| compound | symmetry | functional | volume [Å³ per atom] | experiment |
|---|---|---|---|---|
| V3Cu2 | I4/mmm | GGA-PBEsol | 12.3 | - |
| Y3Ni3Sb4 | I-43d | r²SCAN | 21.2 | - |
| SrCaLaTaO6 | Cm | OFR2 | 14.5 | - |
| Cs2BiF6 | P-3m1 | r²SCAN | 20.4 | - |
| Ni6PtPd | Fm-3m | PET-OMat-S (machine-learned potential) | 12.1 | - |
| C12H12Br6N6Re | P-1 | r2SCAN+rVV10 | 13.3 | volume = 13.48 Å³/atom (287 K, diffraction) |
| Zr4Ni2N | Fd-3m | r²SCAN | 16.1 | - |
| YAu3Zn3 | R-3 | r²SCAN | 18.5 | - |
| IrPb | P63/mmc | SevenNet-0 (machine-learned potential) | 21.7 | volume = 19.21 Å³/atom (diffraction) |
| Zr6ZnAg | Pm-3 | MACE-MPA-0 (machine-learned potential) | 20.6 | - |
| MnAsS4 | C2/m | r2SCAN+rVV10 | 19.2 | - |
| Zr4Co7Ga | R-3m | r²SCAN | 14.3 | - |